First-principles data

Ti2Ni2Pd [P4/mbm] by DFT (r2SCAN) => bulk modulus 181 GPa
Y2Pt3Zn [P63/mmc] by DFT (r2SCAN) => bulk modulus 150 GPa
Ca4MgPdSi2 [I4/mcm] by DFT (r2SCAN) => bulk modulus 51 GPa
VPd3 [P63/mmc] by DFT (r2SCAN) => bulk modulus 186 GPa [experiment: VPd3 (I4/mmm): bulk modulus = 180.3 GPa (ultrasonic sound velocities at 10 MHz)]
Hf2C [P-3m1] by DFT (r2SCAN) => bulk modulus 147 GPa
Nb6RuPd [Pm-3] by DFT (r2SCAN) => bulk modulus 208 GPa
BaZnBiH [P3m1] by DFT (r2SCAN) => bulk modulus 41 GPa
Mn3AuN [Pm-3m] by DFT (r2SCAN) => bulk modulus 152 GPa
cadmium cyanamide [I-42d] by DFT (r2SCAN) => bulk modulus 47 GPa
Sr8Pd2Au [C2/m] by DFT (r2SCAN) => bulk modulus 20 GPa
CrRh2Ir [P4/mmm] by DFT (r2SCAN) => bulk modulus 255 GPa
LaFe2Ga [Pmma] by DFT (r2SCAN) => bulk modulus 76 GPa
BaCdOSe [P63mc] by DFT (LDA) => bulk modulus 57 GPa
Ta8AsS [P4mm] by DFT (r2SCAN) => bulk modulus 119 GPa
YLuBiSbO8 [C2] by SevenNet-0 (machine-learned potential) => bulk modulus 130 GPa
RbCu2I3 [Cmcm] by r²SCAN+rVV10 => bulk modulus 18 GPa